[r²SCAN] tetragonal HgK2SiSe4 (space group I-42m, no. 121), uniaxial strain ∥ [001]: +2.4%: static dielectric constant = 12.2
[r²SCAN] SrY2O4 (space group Pnma): static dielectric constant = 18.7; vs observed: static permittivity = 15.4 (polycrystal, microwave measurement at 11 GHz)
[GGA-PBEsol] orthorhombic Li3Cl2At (space group Imm2, no. 44), under biaxial strain of -2.4% in the (001) plane: static dielectric constant = 5.6
[r²SCAN] tetragonal Cd4BeS5 (space group I-4, no. 82), under 2 GPa pressure: static dielectric constant = 8.8
[r2SCAN and r2SCAN+rVV10] monoclinic ordered MgTe0.5Se0.5 (space group Cm, no. 8): static dielectric constant = 7.0
[GGA-PBEsol] rhombohedral ZnPtF6 (space group R-3, no. 148), using the PtHgF6 cell parameters: static dielectric constant = 6.5
[r2SCAN and r2SCAN+rVV10] CuAu-I ordered In0.5Ga0.5As (space group P-4m2, no. 115): static dielectric constant = 15.1
[r2SCAN and PBEsol+U] MnScAlS4 (space group Imma): static dielectric constant = 14.9